Reported measurements

When RbOs2O6 (beta-pyrochlore, Fd-3m, 72 atoms per cell) is measured, the unit-cell volume is 1036 Å³.

When Zr5Ir3 (P6122, Z = 6, diffraction) is measured, the unit-cell volume is 964.1 Å³.

Researchers measured GeNCa3 (cubic antiperovskite, Pm-3m, 5 atoms per cell) and found that its unit-cell volume is 107.7 Å³.

When Ir4Ge5 (chimney-ladder, tP36, P-4c2, 36 atoms per cell) is measured, the unit-cell volume is 577.3 Å³.

Researchers measured CeInPd2 (P63/mmc, 8 atoms per cell, diffraction) and found that its unit-cell volume is 170.5 Å³.

Researchers measured B6H10N (Fm-3, 136 atoms per cell, diffraction) and found that its unit-cell volume is 1287 Å³.

When C10H7MnN3O5 (P212121, Z = 4, 298 K, diffraction) is measured, the unit-cell volume is 1034 Å³.

Researchers measured NH4ReO4 (scheelite, I41/a, 40 atoms per cell) and found that its unit-cell volume is 448.8 Å³.

Researchers measured NaMgAs (P4/nmm, 6 atoms per cell, diffraction) and found that its unit-cell volume is 139.6 Å³.

When HoMnO3 (hexagonal, P63cm, 30 atoms per cell) is measured, the unit-cell volume is 372.7 Å³.

Researchers measured HgBa2CuO4 (Hg-1201, P4/mmm, Z = 1, 6.3% of HgO-layer oxygen sites occupied) and found that its unit-cell volume is 143.2 Å³.

Researchers measured Sr3SiO5 (P4/ncc, Z = 4, single crystal, single-crystal X-ray diffraction) and found that its unit-cell volume is 515.4 Å³.

Researchers measured EuCl3 (hexagonal, P63/m, 8 atoms per cell) and found that its unit-cell volume is 194.3 Å³.

Researchers measured KH2PO4 (I-42d, Z = 4, 298 K) and found that its unit-cell volume is 387.4 Å³.

When BaVCu4P4O17 (P4212, 54 atoms per cell, diffraction) is measured, the unit-cell volume is 654.4 Å³.

When Cr2S3 (R-3, hexagonal axes, 30 atoms per cell, powder, X-ray diffraction) is measured, the unit-cell volume is 508.7 Å³.